Simulation summary

At the r2SCAN level, Y₄Te₂Se [R-3m, #166] shows a bulk modulus of 60 GPa.
According to r2SCAN + spin-orbit coupling, NbS₂Br₂ [P-1, #2] has a valence spin splitting of 0.00 meV, a valence spin splitting coefficient α of 0.00 eV Å, a conduction spin splitting of 0.00 meV and a conduction spin splitting coefficient α of 0.00 eV Å.
At the r2SCAN level, rock-salt magnesia shows a bulk modulus of 167 GPa. Experimentally, it has a bulk modulus of 163 GPa (periclase, adiabatic).
At the r2SCAN level, In₉Ir₂Sr [P6/mmm, #191] shows a states at the Fermi level of 0.18 per eV per atom.
According to PBEsol, the Mn_Pt defect in ZnCuPtTa [F-43m, #216] (sublattice concentration 1/8) has a substitution energy of 1.7 eV.
At the r2SCAN level, Fe₅Si₃ [Cmmm, #65] shows a bulk modulus of 251 GPa. In experiments on Fe5Si3 (P63/mcm), the bulk modulus is 172 GPa (Synchrotron XRD to 96 GPa).
According to HSE06, C₂₂H₃₄CoN₂O₂₀Zn [P-1, #2] has a calculated least direct gap of 4.32 eV.
According to r2SCAN, Al₂Co [P4/mmm, #123] (remark: metallic, and in good metals electrons carry most of the heat) has a bulk over shear modulus of 1.63, a longitudinal sound speed of 7.55 km/s, a transverse sound speed of 4.38 km/s, a mean sound speed of 4.86 km/s, a Debye temperature of 592 K and a minimum lattice thermal conductivity of 1.5 W/(m K).